Simulation summary

rhombohedral zinc hexafluorostannate (#148) by a hybrid's calculation of manganese's light (HSE06 ΔSCF on r2SCAN+U's structure, scaled to measurement) → photon energy of Mn(II) emission 2.25 eV
Cd(IO3)2 (C2/c) by a hybrid's calculation of manganese's light (HSE06 ΔSCF on r2SCAN+U's structure, scaled to measurement) → photon energy of Mn(II) emission 2.37 eV
LiCdPO4 (I-4) by a hybrid's calculation of manganese's light (HSE06 ΔSCF on r2SCAN+U's structure, scaled to measurement) → photon energy of Mn(II) emission 2.32 eV
portlandite (calcium hydroxide) by a hybrid's calculation of manganese's light (HSE06 ΔSCF on r2SCAN+U's structure, scaled to measurement) → photon energy of Mn(II) emission 1.63 eV